Computed values

At the r2SCAN meta-GGA level, KHTeO3 (P21) shows a formation energy of -1.33 eV per atom.
According to GGA-PBE, PrRu4P12 (Im-3) has a formation energy of -0.68 eV per atom.
At the HSE06 hybrid DFT level, NaTlTeCl6 (P312) shows a computed E_g of 3.02 eV.
According to SCAN, LiGaGe (F-43m) (remark: doubtful: the gap is so narrow that the bands may be crossed or inverted) has a computed E_g (direct) of 0.051 eV.
According to PBEsol+D3, alpha-BeCl2 (Ibam) (+1.2% biaxial strain in the (001) plane) has a computed E_g of 6.51 eV.
According to r2SCAN+rVV10, NaMnF4 (P21/c) has a mean atomic volume of 12.0 A^3/atom. In experiments on NaMnF4 (P21/c), the volume is 12.81 Å³/atom (diffraction).
At the r2SCAN+rVV10 level, TlIO3 (R3m) shows a magnetization M of 0.00 μ_B/atom.
At the GGA-PBE level, Lu3O4Br (Cmcm) shows a formation energy of -3.25 eV per atom.
According to r2SCAN meta-GGA, GdYF6 (P-3) has a D_calc of 5.45 g/cm^3, a formation energy ΔE_cp relative to the most competing phases of 20 meV/atom and a crystal binding energy relative to isolated atoms of 6.11 eV per atom.
At the r2SCAN meta-GGA level, KNa2HS2 (P63mc) shows a magnetization M of 0.00 μ_B/atom.
According to GGA-PBEsol, NaTl-type LiZn (shear strain of +1.8% between the [001] and [110] directions) has an electron-phonon mass enhancement parameter λ of 0.424 and an electronic mean free path at T = 300 K of 11.85 nm.
According to PET-OMAD-S (machine-learned potential), HgCdSeTe (Pmm2) has a G_VRH of 12.77 GPa, a Young's modulus (Voigt–Reuss–Hill average) of 34.98 GPa, a Poisson's ratio from the Hill-averaged bulk and shear moduli of 0.370, a longitudinal sound velocity v_l (polycrystalline) of 2.999 km/s, a shear sound speed (polycrystalline) of 1.363 km/s and a θ_D from elastic constants of 145.1 K.
According to GGA-PBE, In3GaP4 (P-43m) has a G_VRH of 34.84 GPa, a Young's modulus (Voigt–Reuss–Hill average) of 88.27 GPa, a C11 of 94.22 GPa, a C12 of 47.46 GPa and a C44 of 45.53 GPa.
According to r2SCAN meta-GGA, MgGeAs2 (I-42d) has a magnetization M of 0.00 μ_B/atom.
According to GGA-PBEsol, Li3AlF6 (R-3) has a static dielectric constant ε_0 of 8.6.
According to r2SCAN meta-GGA, Li6BN2H3 (I4/mmm) has a mean atomic volume of 9.9 A^3/atom.
At the r2SCAN meta-GGA level, Fe3Co3Si2 (R3m) shows a D_calc of 7.66 g/cm^3, a formation energy ΔE_cp relative to the most competing phases of -18 meV/atom, a crystal binding energy relative to isolated atoms of 5.07 eV per atom and a DOS(E_F) of 0.18 per eV per atom.
According to GGA-PBE, La2MnFeO6 (R-3) has a D_calc of 6.76 g/cm^3, a formation energy ΔE_cp relative to the most competing phases of 2 meV/atom, a crystal binding energy relative to isolated atoms of 6.11 eV per atom and a DOS(E_F) of 0.32 per eV per atom.
According to PBE+D3(BJ), AlInGaSe2S (Cm) has a mean separation ⟨d⟩ between indium and its 4 closest neighbors of 2.659 Å and a mean separation ⟨d⟩ between aluminum and its 4 closest neighbors of 2.435 Å.
At the HSE06 hybrid DFT level, MnTaO3F (Cc) shows a formation energy of -2.78 eV per atom.
According to r2SCAN, of the electrons alone, at long wavelengths, LiF (P42/mnm) has a Δn of 0.003 and an optical refractive index of 1.343. When LiF (Fm-3m) is measured, the refractive index is 1.4 (approximate).
At the GGA-PBEsol level, beta-quartz SiO2 (remark: doubtful) shows a reciprocal of the direction-averaged inverse hole effective mass of 2.971 m0.
According to r2SCAN+rVV10, KCuCl3 (C2/m) has a formation energy of -1.34 eV per atom. Experiment gives KCuCl3 (P21/c) a formation enthalpy of -667 kJ/mol (single crystal, 298.15 K).
At the PBEsol with the coupling to phonons level, WReB (Ima2) shows a Sommerfeld constant γ of 6.21 mJ/(mol K²).